1. monoclinic Al2Se3 (No. 9): r2SCAN+rVV10 and r2SCAN elastic modulus c46 -9.6 GPa
2. cubic K2Be3Mn2F12 (No. 198): r2SCAN+U conduction-band density-of-states effective mass 0.46 m₀, conduction-band effective DOS at 300 K 7.8e+18 cm⁻³, ΔE to next CB (same spin) 0.94 eV, separation between the spin-up and spin-down conduction band minima 0.04 eV, hole effective mass 18 m₀, density of states effective mass of holes 13 m₀
3. hexagonal V2AlC (0001)/hexagonal MgB2 (10-11) interface: r2SCAN+rVV10 ideal work of separation (W_sep) 4.07 J m-2, minimum interfacial distance 2.07 angstrom, work function of V2AlC minus that of MgB2 1.26 eV
4. KNaTe (Pnma), Sb on Te's site: r2SCAN+rVV10 with HSE06 band edges unpaired-electron count n_unp at a net charge of +1 2, unpaired-electron count n_unp at a net charge of 0 1, unpaired-electron count n_unp at a net charge of -1 0.00
5. monoclinic LiMo2SbO8 (No. 15): r2SCAN conduction-band density-of-states effective mass 6.9 m₀, conduction-band effective DOS at 300 K 4.5e+20 cm⁻³, energy of the next conduction band above the lowest one 0.01 eV, hole effective mass 2.9 m₀, density of states effective mass of holes 4.5 m₀, effective density of states in the valence band at 300 K 2.4e+20 cm⁻³
6. tetragonal Ga2GeTe (No. 115): r2SCAN+rVV10 net magnetization 0.00 μB per atom
7. tetragonal TaNbW6 (No. 123): r2SCAN elastic shear modulus 127 GPa, elastic modulus (E) 332 GPa, transverse contraction ratio 0.31, mass density 17.5 g/cm³, bulk modulus B 287 GPa, universal elastic anisotropy index 0.11
8. tetragonal VNi12In3 (No. 123): r2SCAN average Bader volume of V 9.2 Å³, average Bader volume of Ni 11.9 Å³, average Bader volume of In 14.0 Å³
9. monoclinic Zr3Ti2S10 (No. 12), free-standing 2D crystal, 1-layer slab: HISS computed lowest direct bandgap 1.863 eV, hole eff. mass (directional harmonic avg.) 0.269 m₀
10. Cu2SiSe1.5S1.5 (Cc), random alloy: r2SCAN average Cu–Se nearest-neighbor distance 2.41 angstrom, average Cu–S nearest-neighbor distance 2.29 angstrom, average Si–Se nearest-neighbor distance 2.31 angstrom, average Si–S nearest-neighbor distance 2.19 angstrom
11. cubic Ti6SnSb (No. 200): r2SCAN average Bader volume of Ti 14.5 Å³, average Bader volume of Sn 28.5 Å³, average Bader volume of Sb 29.3 Å³
12. hexagonal ZrB2 (10-11)/cubic GaN (110) interface: r2SCAN+rVV10 minimum interfacial distance 2.10 angstrom, interface dipole potential -0.49 eV
13. Ac3Al2TiO9 (C2/m): r2SCAN+U formation energy -3.64 eV/atom
14. monoclinic RhAg3Cu4 (No. 10): SevenNet-0 (machine-learned potential) (remark: without LO-TO splitting) highest-frequency Γ mode without LO–TO splitting 238 cm^-1
15. trigonal SrIr2P2(0001) (No. 154), terminated by half a plane of Ir over P: r2SCAN E_vac − EF 3.89 eV
16. BaCaZnBi2 (Cmc21), +1% biaxial strain in the (001) plane: PET-OMAD-S+D3(BJ) (machine-learned potential) lowest zone-centre optic mode frequency (negative when imaginary) 39.76 cm^-1
17. tetragonal Ba5Al3F19 (No. 87): r2SCAN formation energy -4.10 eV/atom
18. orthorhombic Y6MgRu2 (No. 71): r2SCAN elastic modulus c11 88.1 GPa, elastic modulus c12 38.2 GPa, elastic modulus c13 43.3 GPa, elastic modulus c22 85.5 GPa, elastic modulus c23 42.5 GPa, elastic modulus c33 106 GPa
19. tetragonal BaCo2N2 (No. 140), O at the N position (O_N), substitution level 1/12: HSE12s (remark: doubtful: the cells may be in different spin or electronic states, so their differences needn't come from the stated change) density of states within about 0.4 eV of the Fermi energy 0.225 states/eV per atom
20. monoclinic Cu2Ga2Se3S (No. 5), Ni at the Cu position (Ni_Cu): r2SCAN with HSE06 band edges zero-phonon line (ZPL) for electron capture at q = +1 0.85 eV, E_rel (e⁻ capture at q = +1) 0.11 eV, peak emission energy Eem for electron capture at charge +1 (if radiative) 0.74 eV, emission FWHM at 300 K for electron capture in charge state +1 0.18 eV
21. Ruddlesden-Popper Sr3Fe2O7: r2SCAN volume 12.3 Å^3/atom; vs observed: Sr3Fe2O7 (P4/mmm): volume = 12.60 Å³/atom (diffraction)
22. triclinic KFe2Cl6 (No. 2): r2SCAN+U+rVV10 minimum Fe–Cl interatomic distance 2.21 angstrom, minimum K–Cl interatomic distance 3.16 angstrom
23. trigonal CsRb3K2As2 (No. 156), Ba at the Cs position (Ba_Cs), substitution level 1/4: r2SCAN unit cell dimension a 5.925 angstrom, cell length c 10.98 angstrom, average distance from the impurity site to the 11 nearest atoms 3.773 angstrom, relative change in mean atomic volume -0.029 %
24. rhombohedral Rb2KAg3As2 (No. 166): r2SCAN+rVV10 K quadrupolar coupling magnitude 1.05 MHz, highest zero-field quadrupole resonance frequency of the K nuclei 0.525 MHz, EFG tensor eigenvalue Vzz for Ag -19.5 ×10²¹ V/m², silver electric field gradient (EFG) asymmetry parameter 0.21, EFG tensor eigenvalue Vzz for As 3.64 ×10²¹ V/m², arsenic electric field gradient (EFG) asymmetry parameter 0.00